Computed values

| compound | space group | case | method | result | experiment |
|---|---|---|---|---|---|
| orthorhombic SnCo2Sc2 | Immm | - | r²SCAN | energy above the convex hull 81 meV per atom; E_coh per atom 4.53 eV atom⁻¹; Fermi-level density of states 0.47 per eV per atom; Sommerfeld constant without mass enhancement 5.55 mJ/(mol K²); theoretical density 6.28 g cm⁻³; energy of formation including the spin-orbit interaction -0.376 eV atom⁻¹ | - |
| cubic In4Co | Pm-3m | - | PBEsol+DMFT | Sommerfeld coefficient γ 6.150 mJ/(mol K²) | - |
| tetragonal Al2PtRhNi2Ti2 | P-4m2 | - | r²SCAN | energy above the convex hull 30 meV per atom; E_coh per atom 5.45 eV atom⁻¹; Fermi-level density of states 0.36 per eV per atom; Sommerfeld constant without mass enhancement 6.80 mJ/(mol K²); theoretical density 8.58 g cm⁻³; energy of formation including the spin-orbit interaction -0.827 eV atom⁻¹ | - |
| MnHfTe4 | P2/m | - | r²SCAN+rVV10 | energy above the convex hull 50 meV per atom; E_coh per atom 4.01 eV atom⁻¹; Fermi-level density of states 0.44 per eV per atom; Sommerfeld constant without mass enhancement 6.30 mJ/(mol K²); theoretical density 7.12 g cm⁻³; energy of formation including the spin-orbit interaction -0.649 eV atom⁻¹ | - |
| tetragonal AgB2O4 | I-42d | - | r²SCAN | vibrational entropy S_vib at T = 50 K 4.9 J/(mol K); vibrational entropy S_vib at T = 100 K 18.9 J/(mol K); vibrational entropy S_vib at T = 200 K 51.1 J/(mol K); vibrational entropy S_vib at T = 298 K 83.3 J/(mol K); vibrational entropy S_vib at T = 600 K 168.7 J/(mol K); vibrational entropy S_vib at T = 1000 K 247.1 J/(mol K) | - |
| NiAs-type niobium(II) sulfide (NbS) | P6_3/mmc | at 5 GPa | PBEsol+DMFT | Sommerfeld coefficient γ 3.534 mJ/(mol K²) | - |
| cubic Al20V2Er | Fd-3m | - | r²SCAN | vibrational entropy S_vib at T = 50 K 30 J/(mol K); vibrational entropy S_vib at T = 100 K 138 J/(mol K); vibrational entropy S_vib at T = 200 K 382 J/(mol K); vibrational entropy S_vib at T = 298 K 573 J/(mol K); vibrational entropy S_vib at T = 600 K 948 J/(mol K); vibrational entropy S_vib at T = 1000 K 1235 J/(mol K) | - |
| tetragonal Al4ZnAu3La2 | P-4m2 | - | r²SCAN | energy above the convex hull 0.0 meV per atom; E_coh per atom 4.16 eV atom⁻¹; Fermi-level density of states 0.45 per eV per atom; Sommerfeld constant without mass enhancement 10.6 mJ/(mol K²); theoretical density 8.40 g cm⁻³; energy of formation including the spin-orbit interaction -0.796 eV atom⁻¹ | - |
| rhombohedral InZnPS | R3m | - | r²SCAN | heat capacity at constant volume (50 K) 28.0 J/(mol K); heat capacity at constant volume (100 K) 54.8 J/(mol K); heat capacity at constant volume (200 K) 81.6 J/(mol K); heat capacity at constant volume (298 K) 90.4 J/(mol K); heat capacity at constant volume (600 K) 97.2 J/(mol K); heat capacity at constant volume (1000 K) 98.8 J/(mol K) | - |
| orthorhombic Cu3BaO4 | Cmmm | - | PBEsol+DMFT | Sommerfeld coefficient γ 24.144 mJ/(mol K²) | - |
| monoclinic Ga4Ca3Ge2 | C2/m | - | r²SCAN | energy above the convex hull 4 meV per atom; E_coh per atom 3.43 eV atom⁻¹; Fermi-level density of states 0.24 per eV per atom; Sommerfeld constant without mass enhancement 5.13 mJ/(mol K²); theoretical density 4.47 g cm⁻³ | - |
| monoclinic Pt6Si5 | P2_1/m | - | r²SCAN, quasi-harmonic to first order, at constant pressure, with the electrons' part, if any | C_p(300 K) from r2SCAN 254 J/(mol K) | - |
| monoclinic Zn7Mn3 | C2/m | - | r²SCAN | energy above the convex hull 19 meV per atom; E_coh per atom 2.08 eV atom⁻¹; Fermi-level density of states 0.40 per eV per atom; Sommerfeld constant without mass enhancement 9.4 mJ/(mol K²); theoretical density 7.39 g cm⁻³ | - |
| tetragonal RhCaAsF | P4/nmm | - | PBEsol+DMFT | Sommerfeld coefficient γ 6.092 mJ/(mol K²) | - |
| tetragonal Al2Pd2NiMnTi2 | P-4m2 | - | r²SCAN | energy above the convex hull 48 meV per atom; E_coh per atom 4.66 eV atom⁻¹; Fermi-level density of states 0.46 per eV per atom; Sommerfeld constant without mass enhancement 8.72 mJ/(mol K²); theoretical density 7.22 g cm⁻³ | - |
| BaSiO3 | R-3m | - | r²SCAN | heat capacity at constant volume (50 K) 13.0 J/(mol K); heat capacity at constant volume (100 K) 34.5 J/(mol K); heat capacity at constant volume (200 K) 69.5 J/(mol K); heat capacity at constant volume (298 K) 90.5 J/(mol K); heat capacity at constant volume (600 K) 114.0 J/(mol K); heat capacity at constant volume (1000 K) 120.5 J/(mol K) | BaSiO3 (P212121): heat capacity = 90 J/(mol K) (298 K, National Bureau of Standards tables value) |